When Cd2SeO3F2 (Pnma, orthorhombic) is calculated with DFT-r2SCAN, the vibrational entropy at 50 K is 24.8 J/(mol K), the vibrational entropy at 100 K is 71.2 J/(mol K), the vibrational entropy at 200 K is 152.8 J/(mol K), the vibrational entropy at 298 K is 213.6 J/(mol K), the vibrational entropy at 600 K is 338.4 J/(mol K) and the vibrational entropy at 1000 K is 436.8 J/(mol K). When Zn2S2O7 (P-1, triclinic) is calculated with DFT-r2SCAN, the vibrational entropy at 50 K is 19 J/(mol K), the vibrational entropy at 100 K is 63 J/(mol K), the vibrational entropy at 200 K is 145 J/(mol K), the vibrational entropy at 298 K is 213 J/(mol K), the vibrational entropy at 600 K is 364 J/(mol K) and the vibrational entropy at 1000 K is 493 J/(mol K). When Fe5SiB2 (I4/mcm, tetragonal) is calculated with DFT-r2SCAN, the vibrational entropy at 50 K is 4.8 J/(mol K), the vibrational entropy at 100 K is 30.4 J/(mol K), the vibrational entropy at 200 K is 99.2 J/(mol K), the vibrational entropy at 298 K is 157.6 J/(mol K), the vibrational entropy at 600 K is 281.6 J/(mol K) and the vibrational entropy at 1000 K is 380.0 J/(mol K). When K2NiF4-type FeK2F4 is calculated with r²SCAN+U, the vibrational entropy at 50 K is 23.1 J/(mol K), the vibrational entropy at 100 K is 74.9 J/(mol K), the vibrational entropy at 200 K is 161.7 J/(mol K), the vibrational entropy at 298 K is 222.6 J/(mol K), the vibrational entropy at 600 K is 338.1 J/(mol K) and the vibrational entropy at 1000 K is 426.3 J/(mol K). When Ca3Ce2ZrN6 (C2/m) is calculated with DFT-r2SCAN, the vibrational entropy at 50 K is 12 J/(mol K), the vibrational entropy at 100 K is 60 J/(mol K), the vibrational entropy at 200 K is 173 J/(mol K), the vibrational entropy at 298 K is 266 J/(mol K), the vibrational entropy at 600 K is 456 J/(mol K) and the vibrational entropy at 1000 K is 605 J/(mol K). We ran DFT-r2SCAN on MgB4O7 (Cmcm) and found that its vibrational entropy at 50 K is 1 J/(mol K), its vibrational entropy at 100 K is 10 J/(mol K), its vibrational entropy at 200 K is 47 J/(mol K), its vibrational entropy at 298 K is 95 J/(mol K), its vibrational entropy at 600 K is 230 J/(mol K) and its vibrational entropy at 1000 K is 362 J/(mol K). We ran r²SCAN+U on V4CoCuO12 (P1, triclinic) and found that its vibrational entropy at 50 K is 31 J/(mol K), its vibrational entropy at 100 K is 101 J/(mol K), its vibrational entropy at 200 K is 245 J/(mol K), its vibrational entropy at 298 K is 364 J/(mol K), its vibrational entropy at 600 K is 625 J/(mol K) and its vibrational entropy at 1000 K is 839 J/(mol K). When MnCoTeO6 (P4_2nm, tetragonal) is calculated with r²SCAN+U, the vibrational entropy at 50 K is 4.5 J/(mol K), the vibrational entropy at 100 K is 24.3 J/(mol K), the vibrational entropy at 200 K is 83.7 J/(mol K), the vibrational entropy at 298 K is 141.3 J/(mol K), the vibrational entropy at 600 K is 271.8 J/(mol K) and the vibrational entropy at 1000 K is 380.7 J/(mol K). When Cu7Ag (P4/mmm) is calculated with DFT-r2SCAN, the vibrational entropy at 50 K is 22.4 J/(mol K), the vibrational entropy at 100 K is 86.4 J/(mol K), the vibrational entropy at 200 K is 196.0 J/(mol K), the vibrational entropy at 298 K is 269.6 J/(mol K), the vibrational entropy at 600 K is 404.8 J/(mol K) and the vibrational entropy at 1000 K is 505.6 J/(mol K). We ran DFT-r2SCAN on RbZn(HSeO3)2Br (P2/c) and found that its vibrational entropy at 50 K is 48 J/(mol K), its vibrational entropy at 100 K is 121 J/(mol K), its vibrational entropy at 200 K is 235 J/(mol K), its vibrational entropy at 298 K is 320 J/(mol K), its vibrational entropy at 600 K is 500 J/(mol K) and its vibrational entropy at 1000 K is 649 J/(mol K). We ran DFT-r2SCAN on Zn2SiO4 (Pbca, orthorhombic) and found that its vibrational entropy at 50 K is 9.1 J/(mol K), its vibrational entropy at 100 K is 33.6 J/(mol K), its vibrational entropy at 200 K is 84.7 J/(mol K), its vibrational entropy at 298 K is 128.1 J/(mol K), its vibrational entropy at 600 K is 227.5 J/(mol K) and its vibrational entropy at 1000 K is 310.1 J/(mol K). As measured, Zn2SiO4 (willemite, R-3) has a standard entropy of 31.4 cal/(mol K) (298 K). When alpha-rhombohedral B is calculated with DFT-r2SCAN, the vibrational entropy at 50 K is 0.0 J/(mol K), the vibrational entropy at 100 K is 0.3 J/(mol K), the vibrational entropy at 200 K is 2.2 J/(mol K), the vibrational entropy at 298 K is 5.3 J/(mol K), the vibrational entropy at 600 K is 16.1 J/(mol K) and the vibrational entropy at 1000 K is 27.0 J/(mol K). In experiments on B (phase not stated), the standard entropy is 1.403 cal/(mol K) (298 K, crystalline). We ran r²SCAN+U on hexagonal MnRb2F6 and found that its vibrational entropy at 50 K is 38.7 J/(mol K), its vibrational entropy at 100 K is 99.0 J/(mol K), its vibrational entropy at 200 K is 194.4 J/(mol K), its vibrational entropy at 298 K is 265.5 J/(mol K), its vibrational entropy at 600 K is 407.7 J/(mol K) and its vibrational entropy at 1000 K is 518.4 J/(mol K). When AuRbTe (Pmma, orthorhombic) is calculated with r²SCAN+rVV10, the vibrational entropy at 50 K is 40.8 J/(mol K), the vibrational entropy at 100 K is 81.3 J/(mol K), the vibrational entropy at 200 K is 129.3 J/(mol K), the vibrational entropy at 298 K is 158.4 J/(mol K), the vibrational entropy at 600 K is 210.3 J/(mol K) and the vibrational entropy at 1000 K is 248.4 J/(mol K). When H-LaBO3 is calculated with DFT-r2SCAN, the vibrational entropy at 50 K is 7.5 J/(mol K), the vibrational entropy at 100 K is 27.5 J/(mol K), the vibrational entropy at 200 K is 66.0 J/(mol K), the vibrational entropy at 298 K is 96.5 J/(mol K), the vibrational entropy at 600 K is 163.5 J/(mol K) and the vibrational entropy at 1000 K is 221.0 J/(mol K). We ran DFT-r2SCAN on CrAl3S6 (R3, rhombohedral) and found that its vibrational entropy at 50 K is 8 J/(mol K), its vibrational entropy at 100 K is 44 J/(mol K), its vibrational entropy at 200 K is 141 J/(mol K), its vibrational entropy at 298 K is 221 J/(mol K), its vibrational entropy at 600 K is 381 J/(mol K) and its vibrational entropy at 1000 K is 506 J/(mol K). We ran r²SCAN+rVV10 on CuSrSbSe3 (P2_1/m, monoclinic) and found that its vibrational entropy at 50 K is 40.2 J/(mol K), its vibrational entropy at 100 K is 107.4 J/(mol K), its vibrational entropy at 200 K is 198.6 J/(mol K), its vibrational entropy at 298 K is 255.6 J/(mol K), its vibrational entropy at 600 K is 358.8 J/(mol K) and its vibrational entropy at 1000 K is 435.0 J/(mol K). We ran DFT-r2SCAN on juangodoyite Na2CuC2O6 and found that its vibrational entropy at 50 K is 16 J/(mol K), its vibrational entropy at 100 K is 59 J/(mol K), its vibrational entropy at 200 K is 144 J/(mol K), its vibrational entropy at 298 K is 210 J/(mol K), its vibrational entropy at 600 K is 354 J/(mol K) and its vibrational entropy at 1000 K is 480 J/(mol K). We ran DFT-r2SCAN on BaZnTe2O7 (Ama2) and found that its vibrational entropy at 50 K is 21 J/(mol K), its vibrational entropy at 100 K is 70 J/(mol K), its vibrational entropy at 200 K is 164 J/(mol K), its vibrational entropy at 298 K is 242 J/(mol K), its vibrational entropy at 600 K is 408 J/(mol K) and its vibrational entropy at 1000 K is 541 J/(mol K). When ordered Sn0.125Ge0.875Te (R3m, rhombohedral) is calculated with r²SCAN+rVV10, the vibrational entropy at 50 K is 15.8 J/(mol K), the vibrational entropy at 100 K is 39.8 J/(mol K), the vibrational entropy at 200 K is 70.8 J/(mol K), the vibrational entropy at 298 K is 90.0 J/(mol K), the vibrational entropy at 600 K is 124.6 J/(mol K) and the vibrational entropy at 1000 K is 150.0 J/(mol K). We ran r²SCAN+rVV10 on Sb3AsS6 (P2_1/m, monoclinic) and found that its vibrational entropy at 50 K is 56 J/(mol K), its vibrational entropy at 100 K is 138 J/(mol K), its vibrational entropy at 200 K is 269 J/(mol K), its vibrational entropy at 298 K is 359 J/(mol K), its vibrational entropy at 600 K is 527 J/(mol K) and its vibrational entropy at 1000 K is 653 J/(mol K). We ran DFT-r2SCAN on V3LaO9 (C222_1, orthorhombic) and found that its vibrational entropy at 50 K is 36 J/(mol K), its vibrational entropy at 100 K is 96 J/(mol K), its vibrational entropy at 200 K is 207 J/(mol K), its vibrational entropy at 298 K is 294 J/(mol K), its vibrational entropy at 600 K is 481 J/(mol K) and its vibrational entropy at 1000 K is 636 J/(mol K). When VSe2O6 (P2_1/c, monoclinic) is calculated with r²SCAN+U, the vibrational entropy at 50 K is 17.1 J/(mol K), the vibrational entropy at 100 K is 50.4 J/(mol K), the vibrational entropy at 200 K is 119.7 J/(mol K), the vibrational entropy at 298 K is 178.2 J/(mol K), the vibrational entropy at 600 K is 309.6 J/(mol K) and the vibrational entropy at 1000 K is 417.6 J/(mol K). When double perovskite NbHoSr2O6 is calculated with DFT-r2SCAN, the vibrational entropy at 50 K is 19 J/(mol K), the vibrational entropy at 100 K is 68 J/(mol K), the vibrational entropy at 200 K is 163 J/(mol K), the vibrational entropy at 298 K is 238 J/(mol K), the vibrational entropy at 600 K is 394 J/(mol K) and the vibrational entropy at 1000 K is 517 J/(mol K). We ran DFT-r2SCAN on Al4InCuS8 (R3m, rhombohedral) and found that its vibrational entropy at 50 K is 22 J/(mol K), its vibrational entropy at 100 K is 85 J/(mol K), its vibrational entropy at 200 K is 230 J/(mol K), its vibrational entropy at 298 K is 343 J/(mol K), its vibrational entropy at 600 K is 570 J/(mol K) and its vibrational entropy at 1000 K is 745 J/(mol K). We ran r²SCAN+rVV10 on InAuSe2 (I-42m, tetragonal) and found that its vibrational entropy at 50 K is 38.8 J/(mol K), its vibrational entropy at 100 K is 80.8 J/(mol K), its vibrational entropy at 200 K is 138.8 J/(mol K), its vibrational entropy at 298 K is 176.4 J/(mol K), its vibrational entropy at 600 K is 244.8 J/(mol K) and its vibrational entropy at 1000 K is 295.6 J/(mol K). We ran r²SCAN+rVV10 on Ga2SiTe (I-42d, tetragonal) and found that its vibrational entropy at 50 K is 18.0 J/(mol K), its vibrational entropy at 100 K is 50.0 J/(mol K), its vibrational entropy at 200 K is 100.0 J/(mol K), its vibrational entropy at 298 K is 135.2 J/(mol K), its vibrational entropy at 600 K is 201.6 J/(mol K) and its vibrational entropy at 1000 K is 252.0 J/(mol K). When Rh3AgCa2O8 (R3m, rhombohedral) is calculated with DFT-r2SCAN, the vibrational entropy at 50 K is 21 J/(mol K), the vibrational entropy at 100 K is 67 J/(mol K), the vibrational entropy at 200 K is 174 J/(mol K), the vibrational entropy at 298 K is 270 J/(mol K), the vibrational entropy at 600 K is 482 J/(mol K) and the vibrational entropy at 1000 K is 652 J/(mol K). When ZrCuTlSe3 (Cmcm, orthorhombic) is calculated with DFT-r2SCAN, the vibrational entropy at 50 K is 50.4 J/(mol K), the vibrational entropy at 100 K is 114.0 J/(mol K), the vibrational entropy at 200 K is 203.4 J/(mol K), the vibrational entropy at 298 K is 259.8 J/(mol K), the vibrational entropy at 600 K is 362.4 J/(mol K) and the vibrational entropy at 1000 K is 438.6 J/(mol K). When FeMoGe (F-43m, cubic) is calculated with DFT-r2SCAN, the vibrational entropy at 50 K is 3.0 J/(mol K), the vibrational entropy at 100 K is 16.8 J/(mol K), the vibrational entropy at 200 K is 49.8 J/(mol K), the vibrational entropy at 298 K is 75.3 J/(mol K), the vibrational entropy at 600 K is 124.5 J/(mol K) and the vibrational entropy at 1000 K is 162.0 J/(mol K). When β-Sn (I4_1/amd, tetragonal) is calculated with DFT-r2SCAN, the vibrational entropy at 50 K is 10.9 J/(mol K), the vibrational entropy at 100 K is 24.2 J/(mol K), the vibrational entropy at 200 K is 40.2 J/(mol K), the vibrational entropy at 298 K is 50.0 J/(mol K), the vibrational entropy at 600 K is 67.3 J/(mol K) and the vibrational entropy at 1000 K is 80.0 J/(mol K). When it is measured, the standard entropy is 51.2 J/(mol K) (298.15 K, evaluated compilation). We ran r²SCAN+U on spinel Cr2CdO4 (Fd-3m, cubic) and found that its vibrational entropy at 50 K is 6.3 J/(mol K), its vibrational entropy at 100 K is 25.2 J/(mol K), its vibrational entropy at 200 K is 72.1 J/(mol K), its vibrational entropy at 298 K is 117.6 J/(mol K), its vibrational entropy at 600 K is 221.2 J/(mol K) and its vibrational entropy at 1000 K is 305.2 J/(mol K).